DFT results

| Compound | Space group | System | Theory | Remark | Result | lab value |
|---|---|---|---|---|---|---|
| hexagonal-diamond Ge | - | +2% axial strain along [1-100] at fixed cross-section | MACE-MPA-0 (machine-learned potential) | without LO-TO splitting | maximum zone-center phonon frequency (no LO-TO splitting) 268 cm-1 | unstrained Ge (4-layer polytype, P63/mmc): highest zone-centre phonon 299 cm⁻¹ (powder, Raman) |
| skutterudite Co2Ge3S3 | R-3 | N replacing S (N_{S}), 18f (0.02, 0.84, 0.83) | r2SCAN with HSE06 band edges | - | (0/-1) defect level above the top of the valence band 0.01 eV; (0/-1) defect level below the bottom of the conduction band 1.18 eV | - |
| PtCoO2 on c-BN(001) | - | - | r2SCAN with HSE06 band edges | this method failed its lab check | Schottky barrier Φ_n 4.27 eV; Schottky barrier Φ_p 1.51 eV | - |
| Fr2HBr | R-3m | - | HSE | - | computed E_g 3.65 eV | - |
| FrTe2O6 | R-3m | - | r²SCAN | - | per-atom electron population of the occupied Te(5s) states 0.9; VBM-referenced center of mass of the occupied Te 5s partial DOS -10.22 eV; per-atom electron population of the occupied Te(5p) states 1.3; VBM-referenced center of mass of the occupied Te 5p partial DOS -6.97 eV; per-atom electron population of the occupied O(2p) states 4.9; VBM-referenced center of mass of the occupied O 2p partial DOS -3.78 eV | - |
| Ti3Ni5 | P4/mmm | - | r²SCAN | - | electronic density of states at the Fermi level N(E_F) 0.55 per eV per atom | - |
| ErBi2O4Cl | P4/mmm | antisite Cl on the O sublattice (Cl_{O}), growth conditions giving the lowest defect formation energy | r2SCAN with HSE06 band edges | further charges may be stable | charge-state 0 formation energy (E_F at the VB maximum) 2.47 eV | - |
| Hf3Ta2NbC6 | P-3m1 | - | mBEEF | doubtful: it includes the strain energy of another functional's geometry | E_f -0.85 eV atom⁻¹ | - |
| NdFe4B4 | P42/n | - | r²SCAN | - | electronic density of states at the Fermi level N(E_F) 0.42 per eV per atom | - |
| Ag2HgSiSeTe3 | Cm | - | MS-B86bl | - | hole effective mass (harmonic mean over directions) 0.146 mₑ | - |
| 2D heterostructure MoSeS/HfSeS | - | - | HSE06 with r2SCAN's spin-orbit shift | - | computed energy gap of the bottom layer 1.411 eV; computed energy gap of the top layer 1.938 eV | - |
| C15H6CuN7S | Pmn21 | - | r2SCAN+rVV10 | - | per-atom electron population of the occupied H(1s) states 0.6; VBM-referenced center of mass of the occupied H 1s partial DOS -7.40 eV; per-atom electron population of the occupied S(3p) states 4.4; VBM-referenced center of mass of the occupied S 3p partial DOS -3.30 eV | - |